Compound, Symmetry, System, Method, Result, lab value
AgCu2InSe4, I-42m, keeping the AgCd2InSe4 lattice, PBEsol+DMFT, electronic specific-heat coefficient γ 21.160 mJ/(mol K²), -
FePO4, Pna21, -, r2SCAN+U, phonon contribution to the entropy (T = 50 K) 15.6 J/(mol K); phonon contribution to the entropy (T = 100 K) 37.8 J/(mol K); phonon contribution to the entropy (T = 200 K) 79.2 J/(mol K); phonon contribution to the entropy (T = 298 K) 113.4 J/(mol K); phonon contribution to the entropy (T = 600 K) 193.8 J/(mol K); phonon contribution to the entropy (T = 1000 K) 262.8 J/(mol K), "FePO4 (P3121): standard entropy 122.2 J/(mol K) (298.15 K, PPMS calorimetry)"
CdTh5Se4, I4/m, -, "r2SCAN+rVV10, harmonic, at constant volume", harmonic heat capacity CV at 298 K (r2SCAN) 242 J/(mol K), -
YMg4Rh, Pmma, -, r²SCAN, distance to the convex hull 32 meV atom⁻¹; E_coh 3.04 eV/atom; Fermi-level density of states 0.59 per eV per atom; bare Sommerfeld coefficient 8.40 mJ/(mol K²); density 3.63 g/cm3, -
NbI2Cl5, I4mm, -, r2SCAN+rVV10, distance to the convex hull 106 meV atom⁻¹; E_coh 3.11 eV/atom; Fermi-level density of states 0.52 per eV per atom; bare Sommerfeld coefficient 9.76 mJ/(mol K²); density 3.22 g/cm3; SOC-corrected formation energy -1.092 eV/atom, -
GeSi9, I-4, -, PBEsol, minimum optical phonon frequency ω_min at the Γ point (imaginary modes negative) 146.6 cm⁻¹; mean high-frequency relative permittivity 13.66; mean linear expansion coefficient α at 300 K 2.486 ppm/K; Grüneisen constant γ at 300 K 0.410; Cp (300 K) 203.1 J/(mol K); absolute entropy at 298.15 K 207.5 J/(mol K), -
BiSc2IrO8, Cmmm, -, r²SCAN, heat capacity at 50 K and constant volume 29 J/(mol K); heat capacity at 100 K and constant volume 85 J/(mol K); heat capacity at 200 K and constant volume 178 J/(mol K); heat capacity at 298 K and constant volume 228 J/(mol K); heat capacity at 600 K and constant volume 277 J/(mol K); heat capacity at 1000 K and constant volume 290 J/(mol K), -
Ba3InGaSi2, Imm2, -, r²SCAN, distance to the convex hull 38 meV atom⁻¹; E_coh 3.49 eV/atom; Fermi-level density of states 0.38 per eV per atom; bare Sommerfeld coefficient 6.30 mJ/(mol K²); density 4.79 g/cm3, -
W3C2, Amm2, -, "PET-MAD, harmonic, at constant volume, on a structure that the potential relaxed and DFT didn't", harmonic vibrational heat capacity at T = 298 K using a machine-learning force field (MLFF) 97.5 J/(mol K), -
Mg14CrCu, Amm2, -, r²SCAN, distance to the convex hull 74 meV atom⁻¹; E_coh 1.90 eV/atom; Fermi-level density of states 0.33 per eV per atom; bare Sommerfeld coefficient 12.5 mJ/(mol K²); density 2.25 g/cm3, -
TiZn3, P63/mmc, on the lattice of ZrZn3, PBEsol+DMFT, electronic specific-heat coefficient γ 9.096 mJ/(mol K²), -
Ti3GeN, Cmcm, -, PBEsol+DMFT at 600 K with a fixed double counting, share of the density of states projected onto magnetic ions at the poorer gap edge in dynamical mean-field theory (0 if there is no gap or a wide band sets it) 0.00 %; electronic heat capacity coefficient by DMFT 7.15 mJ/(mol K²), -
BaRh3Al2, P6/mmm, keeping the BaRh3Sn2 lattice, PBEsol+DMFT, electronic specific-heat coefficient γ 8.478 mJ/(mol K²), -
Cu3SeCl2, Cc, -, r²SCAN, distance to the convex hull 50 meV atom⁻¹; E_coh 3.24 eV/atom; Fermi-level density of states 0.61 per eV per atom; bare Sommerfeld coefficient 8.64 mJ/(mol K²); density 4.72 g/cm3, -
Y2Ru5InB2, P4/mbm, -, r²SCAN, distance to the convex hull 21 meV atom⁻¹; E_coh 5.88 eV/atom; Fermi-level density of states 0.84 per eV per atom; bare Sommerfeld coefficient 19.9 mJ/(mol K²); density 9.24 g/cm3, -
Ba3SrSi8, R32, -, PET-OMAD-S (machine-learned potential), mean linear expansion coefficient α at 300 K 10.49 ppm/K; Grüneisen constant γ at 300 K 1.073; Cp (300 K) 276.5 J/(mol K); absolute entropy at 298.15 K 380.2 J/(mol K), -